Computed values

DFT-PBEsol predicts that NiPd5 [Cmmm] has a computed E_gap of 0.0 eV. DFT-PBEsol predicts that barium zinc oxide (BaZnO₂) [Cmcm, #63] (+2% biaxial strain parallel to (010)) has a lowest optical phonon frequency at Γ (imaginary shown as negative) of 67.25 cm-1, an ε∞ (isotropic average) of 4.585 and a long-wavelength index of refraction (isotropic average) of 2.141. DFT (LDA) gives tantalum vanadium carbide (Ta₃VC₄) [Pm3̄m, #221] an electronic DOS in a window of about ±0.2 eV centered on the Fermi energy of 0.452 states/eV per atom. r2SCAN + SOC gives silver palladium chloride (Ag₂PdCl₄) [Cmce, #64] (remark: The undoped crystal's own electrons and holes change the coefficient by 10 μV/K or more up to 10¹⁸ per cm³ at 900 K, and the second set's often at heavier doping and lower temperature too. Those values hang on the gap, and on giving electrons and holes the same relaxation time. r2SCAN usually makes a gap too narrow. HSE06 gives these bands a gap of 2.32 eV) an intrinsic Seebeck coefficient at 600 K with DOS scattering of 901 μV/K and an intrinsic Seebeck coefficient at 900 K with DOS scattering of 631 μV/K. DFT-r2SCAN gives ordered Hf₀.₇₅Zr₀.₂₅O₂ [P1, #1] (evaluated at temperature T = 300 K) a κL along a of 8.7 W m⁻¹ K⁻¹, a lattice thermal conductivity along the b axis of 10 W m⁻¹ K⁻¹ and a κL along c of 9.3 W m⁻¹ K⁻¹. anisotropic Eliashberg theory in PBEsol gives niobium tungsten selenide (Nb₃WSe₈) [Pm, #6] a Tc (aniso. Eliashberg) of 16.6 K. DFT-r2SCAN predicts that the (110) surface of intermetallic VCuAl₂ [P4/mmm, #123] has a work function Φ of 3.9 eV. rev-vdW-DF2 predicts that Hg3Ti5Br10 [P3m1] has a net magnetization of 0.0 μB/atom. r2SCAN+rVV10 gives TlCuZrTeS₂ [Cmcm, #63] a Fermi-level density of states of 0.070 per eV per atom. DFT-r2SCAN predicts that strontium magnesium ruthenium oxide (Sr₁₀MgRu₄O₂₀) [I4/m, #87] (evaluated at temperature T = 300 K) has a median mean free path Λ of thermal energy carriers of 39 nm, a median vg (heat carriers) of 3.4 km/s and a median phonon scattering time for heat-carrying modes of 9.7 ps. DFT-PBEsol gives cubic TiLaO3 [Pm-3m] a volume per atom of 12 A^3/atom. Experimentally, TiLaO3 (Pm-3m) has a volume of 12.05 Å³/atom (diffraction). DFT-r2SCAN gives molybdenum nickel boride (MoNiB₂) [Pnma, #62] a volume per atom of 9 A^3/atom. r2SCAN+rVV10 predicts that thallium magnesium telluride (Tl₂MgTe₂) [Ibam, #72] has an effective mass of electrons of 0.34 m0. PBEsol+DMFT predicts that intermetallic Co₄Rh [I4/m, #87] has a largest persistent d-electron local moment in the paramagnet of 0.845 Bohr magnetons, a maximum equal-time d-shell moment of 1.669 Bohr magnetons and a mass enhancement m*/m of 2.333. r2SCAN with HSE06 band edges gives an O vacancy defect in potassium uranium oxide (K₂UO₄) [I4/mmm, #139] (4e site (0, 0, 0.15)) (remark: further charges may be stable) a ZPL energy for electron capture by the +2 charge state of 2.02 eV, a dFC (electron capture, initial charge state +2) of 0.76 eV, a classical electron capture barrier ΔEb (initial charge +2) of 0.52 eV and a PL peak position for radiative electron capture by the +2 charge state of 1.26 eV. r2SCAN+rVV10 gives the (101) surface of Ag2CuAsSe4 [I-4] (ending in Se over Cu and, on the other side, ending in Ag over Se, Ag, Se and As) a surface energy averaged over both terminations of 0.45 J m⁻² and a directionally averaged mean tensile surface stress f of -0.3 N/m.